Computed values

crystal	symmetry	system	theory	remark	result	experimental value
BaRh3Si2	Imma	-	r²SCAN	-	elastic constant C11 288 GPa; elastic constant C12 96.4 GPa; elastic constant C13 112 GPa; elastic constant C22 242 GPa; elastic constant C23 73.3 GPa; elastic constant C33 240 GPa	-
monoclinic Ba1 Na1 P1 S4	P2₁/m, no. 11	-	the RPA on formation and cohesion (on r2SCAN's orbitals)	-	cohesive energy E_coh from ACFDT-RPA 3.76 eV/atom; random-phase-approximation (RPA) formation energy -1.32 eV/atom	-
La2NiPdGe2	P-6m2	-	r²SCAN	-	elastic constant C11 147 GPa; elastic constant C12 97.2 GPa; elastic constant C13 59.6 GPa; elastic constant C33 114 GPa; elastic constant C44 28.1 GPa	-
monoclinic Cl2 F2 V1	P2/c, no. 13	at 6 GPa	r2SCAN+D3(BJ)	-	lowest q = 0 optical phonon frequency ν_opt (minus sign if imaginary) 99.16 cm-1	-
orthorhombic Fr2 H3 Li1	Cmcm, no. 63	-	HSE06	-	computed band-gap energy 3.72 eV	-
HfZr3Ag2	P4mm	-	r²SCAN	-	volume-specific absorption cross-section σ_abs/V of a small sphere in H₂O (400–700 nm) 13 μm²/μm³; volume-specific absorption cross-section σ_abs/V of a small sphere in H₂O (700–1350 nm) 4.4 μm²/μm³	-
monoclinic C₁₄H₁₀Cl₂N₄	C2/c, no. 15	-	r2SCAN+rVV10	-	E_form 0.04 eV/atom	-
monoclinic Hg2 K2 S1 Te2	C2/m, no. 12	-	r2SCAN+rVV10	-	hole effective mass along [010] 0.30 m₀; hole effective mass at 22° from the c* axis 2.4 m₀; hole mass along an axis tilted 3° from [101̄] 5.1 m₀	-
orthorhombic Au3 In1 Sb2	Cmcm, no. 63	+2% uniaxial strain along [100], other dimensions held	BLYP	-	D(E) averaged from about 0.4 eV below to about 0.4 eV above E_F 0.383 states/eV per atom	-
orthorhombic Ag3 Al4 Co2 Cu1	Amm2, no. 38	-	EAM (force field)	-	cell volume per atom 15.2 Å³/atom	-
orthorhombic Al3 Rh1	Pmmn, no. 59	-	PBEsol	-	lowest q = 0 optical phonon frequency ν_opt (minus sign if imaginary) 121.0 cm-1; e-ph coupling constant 0.122; electron mean free path (EMFP) at 300 K 24.74 nm	-
monoclinic Cr1 F6 Ga1 In1	C2, no. 5	at 300 K	r2SCAN+U	-	cubic anharmonic force as a percentage of the harmonic force at classical thermal displacements 21; percent 4-phonon contribution to τ⁻¹ of heat-carrying phonons 26; tunnelling contribution as a percentage of thermal conductivity 41	-
cubic Co1 Cr1 Ta2	Fm3̄m, no. 225	-	HSE06	-	lowest q = 0 optical phonon frequency ν_opt (minus sign if imaginary) 153.7 cm-1	-
monoclinic Ca4 Se1 Sr2 Te5	C2/m, no. 12	-	PBEsol	-	directionally averaged hole effective mass (harmonic mean) 0.324 m₀; alloy formation enthalpy from the C2/m parent compounds Sr₆SeTe₅ and Ca₆SeTe₅ 8.042 meV atom⁻¹	-
hexagonal Ca1 Te1	P6₃/mmc, no. 194	-	HSE06	-	computed band-gap energy 2.43 eV	Ca1 Te1 (Fm-3m): optical gap 4.1 eV
monoclinic K4 S14 Ti3	C2/c, no. 15	-	r²SCAN	-	elastic constant C44 8.8 GPa; elastic constant C55 20.5 GPa; elastic constant C66 5.5 GPa; elastic constant C15 14.0 GPa; elastic constant C25 -0.6 GPa; elastic constant C35 7.3 GPa	-
monoclinic Ag2 Br8 Pd1	C2/m, no. 12	-	r2SCAN+rVV10	-	energy above the ground-state hull 82 meV atom⁻¹; crystal binding energy relative to isolated atoms 2.28 eV/atom; mass density 4.73 g/cm^3	-
AuAl₂(111) contact to ML SnS₂	-	-	r2SCAN+rVV10 with HSE06 band edges	the sheet didn't stay whole; this method failed a lab check: a barrier's change between two contacts, against spectra	φ_Bn 0.368 eV; φ_Bp 2.10 eV	-
cubic Br6 Mn1 Na1 Rb2	Fm3̄m, no. 225	-	HSE06	-	largest unsigned sphere-projected magnetic moment among manganese sites 4.14 μ_B	-
CaO2	I4/mmm	holes	r2SCAN+SOC	-	highest power factor normalised by the relaxation time at 300 K 28 ×10¹⁰ W/(m K² s); highest power factor normalised by the relaxation time at 600 K 57 ×10¹⁰ W/(m K² s); highest power factor normalised by the relaxation time at 900 K 78 ×10¹⁰ W/(m K² s)	-
Ca2Cd3O5	C2/m	-	r²SCAN	-	electron occupation of the 4d subshell per cadmium atom 10; centre of gravity of the occupied Cd 4d states with respect to the top of the valence band -6.72 eV; electron occupation of the 2p subshell per oxygen atom 5.3; centre of gravity of the occupied O 2p states with respect to the top of the valence band -1.81 eV	-
tetragonal Ba1 Mg6 Sn2	P4/mmm, no. 123	-	r²SCAN	-	electronic DOS at the Fermi energy 0.26 per eV per atom	-
rhombohedral B2 H8 Rb1 Tl1	R3̄m, no. 166	-	r2SCAN shifted to the HSE06 gap+SOC	-	long-wavelength limit of the optical refractive index n_∞ 1.70; clamped-ion dielectric permittivity ε(∞) 2.90; refractive index at 589 nm 1.74; long-wavelength Δn 0.010; birefringence at a wavelength of 589 nm 0.011; Abbe number 29	-
triclinic O7 S2 Zn1	P1̄, no. 2	holes	HSE06+SOC	The holes are so heavy that they may hop rather than move in bands, which the calculation assumes	highest power factor normalised by the relaxation time at 300 K 7.7 ×10¹⁰ W/(m K² s); highest power factor normalised by the relaxation time at 600 K 8.1 ×10¹⁰ W/(m K² s); highest power factor normalised by the relaxation time at 900 K 9.1 ×10¹⁰ W/(m K² s)	-